First-principles data

Task: estimate the r2SCAN+U result for FeCuLuBaO₅ (P4mm, No. 99).
Answer: V/N 12.7 Å³/atom
Experimentally, it has a volume of 12.58 Å³/atom (diffraction).

Task: estimate the r2SCAN+rVV10 result for Al₂Sr₂O₅ (Immm, No. 71) (remark: doubtful: it includes the strain energy of another functional's geometry).
Answer: heat of formation -2.96 eV/atom